formula	symmetry	case	method	V/N [Å³ per atom]	expt.
ZnCdIn2Al2O8	Imm2	-	DFT (PBE)	12	-
Cd2Sn3S8	No. 166	-	r2SCAN+rVV10	23	-
MgZnSSe	Pmm2	+0.8% biaxial strain in the (010) plane	PET-OMat-S (machine-learned potential)	24	-
TiAl2Si	No. 119	-	DFT (PBEsol)	15	-
Cs3Mo3Se4	No. 176	-	DFT (r2SCAN)	38	-
Lu2IrSiTe	No. 194	-	DFT (r2SCAN)	23	-
tetragonal LiErO2	-	-	DFT (PBE)	13	volume = 12.53 Å³/atom (diffraction)
zinc-blende ZnS	No. 216	-1% biaxial strain in the (001) plane	MACE-MPA-0 (machine-learned potential)	20	unstrained ZnS (F-43m): volume = 19.84 Å³/atom (diffraction)